DFT results

SrSO3 (P21/m); HSE06@PBE; theoretical energy gap: 5.97 eV
CaZrO3 (Pnma); HSE06; theoretical energy gap: 5.22 eV
LaSbSiO6 (P-6c2); HSE06; theoretical energy gap: 5.79 eV
ordered CdTe0.2Se0.8 (P3m1); HSE06; theoretical energy gap: 0.86 eV [experiment: CdTe0.2Se0.8 (alloy, P63mc): band gap = 1.56 eV (film, optical absorption)]
HoMoO4F (P21/c); HSE06 (remark: 4f levels left out); theoretical energy gap: 5.25 eV
Ba2CuHgO4 (P4/mmm); r²SCAN+U; theoretical energy gap: 1.01 eV
Ta2SnO6 (C2/m), biaxial ε_∥ = -0.8%, (001) plane; TM; theoretical energy gap: 2.27 eV
Ba8Sn4S15 (Pca21); HSE06; theoretical energy gap: 2.96 eV [experiment: band gap = 2.31 eV (orthorhombic)]